When the (010) surface of Sr2Nb2O7 in Cmcm is calculated with DFT (r2SCAN), the surface ionization energy is 6.70 eV.
We ran r2SCAN with HSE06 band edges on Cl on O's site in NaNO in P21/c (site 4e at 0.03 0.15 0.86, in equilibrium with the phases into which the crystal would decompose) and found that its defect formation energy at the valence band maximum (q = +1) is 0.97 eV, its defect formation energy at the valence band maximum (q = 0) is 2.40 eV and its defect formation energy at the valence band maximum (q = -1) is 5.21 eV.
We ran DFT (r2SCAN) on Th$_2$BiO$_2$ in I4/mmm, tetragonal and found that its theoretical E$_g$ is 0.00 eV.
We ran SOGGA11 on rutile germanium dioxide in P4$_2$/mnm, tetragonal (+4.5% [001]/[110] shear strain) and found that its static dielectric constant is 14.8. In experiments on unstrained GeO2 (P42/mnm), the static permittivity is 14.5 (single crystal, in the basal plane, infrared reflectance).
We ran PBEsol+DMFT at 600 K with a fixed double counting on CoAsP in P21/c and found that its spectral weight on magnetic ions normalised to the total at the poorer edge of the DMFT energy gap, assigned 0 if there is no gap or a broad band sets it is 0.00 %.
When Pb$_2$Ba$_5$Li$_2$Na$_2$Sb$_4$ in P-3m1, trigonal is calculated with DFT (r2SCAN), the ΔE$_f$ is -0.99 eV/atom.
We ran SevenNet-l3i5 (machine-learned potential) on Rh$_3$NbTi$_2$ in P4/mmm, tetragonal and found that its elastic stiffness c44 is 55.86 GPa, its isotropic Poisson ratio (VRH) is 0.416, its longitudinal wave velocity of the polycrystalline aggregate is 5.385 km/s, its polycrystalline transverse sound velocity is 2.038 km/s and its elastic Debye temperature θ$_D$ is 276.8 K.
We ran r2SCAN+rVV10 on TiAg$_2$CsCl$_8$ in P-1, triclinic and found that its effective mass of electrons at an angle of 3° to [10−1] is 1.3 m_0 and its electron effective mass m* along a direction tilted 9° from the reciprocal axis b* is 11 m_0.